Simulation summary

Within DFT (r2SCAN), Sc2MgAu4Zn in R-3m, No. 166 is found to have a B_0 of 114 GPa.
Within DFT (r2SCAN), BeMnO2 in I-42d (on the lattice of BeCdO2) is found to have a magnetic moment per atom of 1.25 μB per atom.
Within DFT (r2SCAN), InAlNSb in R3m, No. 160 is found to have a lowest Γ-point phonon frequency excluding acoustic modes (imaginary reported as negative) of -27.22 cm⁻¹.
ScCuGa2 in Cmcm was studied in DFT (r2SCAN), where its temperature coefficient of resistance (TCR) at 300 K equals 0.36 % per K, its 77 K resistivity equals 3.7 uOhm cm, its resistivity of a 8 nm nanowire along the most favorable of the three axes at 300 K equals 31 uOhm cm, its current-weighted electron mean free path at 300 K equals 7.8 nm, its Drude scattering time τ at 300 K equals 12 fs and its Wiedemann–Franz electronic thermal conductivity at 300 K equals 31 W/(m·K).
rutile-type cobalt(II) fluoride was studied in r2SCAN+U, where its shear modulus G equals 31.2 GPa, its elastic modulus equals 85.9 GPa, its Poisson coefficient equals 0.38, its ρ equals 4.59 g/cm3, its inverse volume compressibility equals 114 GPa and its A_U equals 7.2. In experiments on it, the shear modulus is 37.71 GPa (rutile, 298 K, Hill average from single-crystal elastic constants, ultrasonic pulse), the Poisson's ratio is 0.347 (rutile, 298 K, Hill average from single-crystal elastic constants, ultrasonic pulse), the density is 4.46 g/cm³ (tetragonal) and the bulk modulus is 108.7 GPa.
Within DFT (r2SCAN), La6RuIr in R-3 is found to have a mean net atomic charge of La from Bader analysis of 0.74 e, a mean net atomic charge of Ru from Bader analysis of -2.14 e and a mean net atomic charge of Ir from Bader analysis of -2.29 e.
NiIrGa in C2/m, No. 12 was studied in DFT (r2SCAN), where its average volume per atom equals 12.9 Å3/atom.
Within r2SCAN+rVV10 with HSE06 band edges, PtGeSe(010) [Pca21]/Cu2HgSiTe4(001) [I-42m] is found to have a band offset VBM(film) − VBM(substrate) of -0.08 eV and a band offset CBM(film) − CBM(substrate) of 0.12 eV.
Within r2SCAN+rVV10 with HSE06 band edges, CaMg2Bi2(0001) [P-3m1]/Ge(111) [Fd-3m] is found to have a band offset VBM(film) − VBM(substrate) of 0.404 eV and a band offset CBM(film) − CBM(substrate) of 0.303 eV.
Within DFT (PBEsol), AgRhPt2Al4 in P4mm, No. 99 is found to have an average volume per atom of 14.4 Å3/atom.
Within DFT (r2SCAN), ruthenium (Ru) in R-3m, No. 166 is found to have a ħω_p (intraband, unscreened) of 7.75 eV, a minimum Drude plasma frequency over polarization directions of 5.60 eV, a position of the lowest plasmon resonance of 10.49 eV, a plasmonic figure of merit −ε′/ε″ at 633 nm of 0.12, a solar absorptance of an opaque sample of 25 % and a visible light transmittance of a 10 nm film of 5 %.
CaZrSb in P4/nmm, No. 129 was studied in DFT (r2SCAN), where its average volume per atom equals 26.8 Å3/atom.
Within rev-vdW-DF2, Bi2In2Te5 in P-3m1, No. 164 is found to have a depth of the highest occupied state below the vacuum level in an isolated layer of 5.073 eV, a 2D magnetization M_2D of a freestanding layer of 0 μB per nm², a computed E_g(monolayer) − E_g(bulk) of 0.00 eV and a ΔE_vac across an isolated layer of 0.00 eV.
Within DFT (r2SCAN), Rh(SO4)F in P-1, No. 2 is found to have a m*_DOS (electrons) of 5.7 mₑ, an electron effective density of states (Nc) at 300 K of 3.4e+20 cm^-3, a splitting between the lowest and second-lowest conduction bands of 0.17 eV, a m_h* of 4.2 mₑ, a m*_DOS,h of 6.5 mₑ and a valence band effective density of states N_v at 300 K of 4.1e+20 cm^-3.
ZrNbO4 in C2/m, No. 12 was studied in DFT (r2SCAN), where its minimum Zr–O interatomic distance equals 1.90 Å and its minimum Nb–O interatomic distance equals 1.99 Å.
Rb2FeI4 in P21 was studied in r2SCAN+U+rVV10, where its formation energy equals -1.17 eV per atom.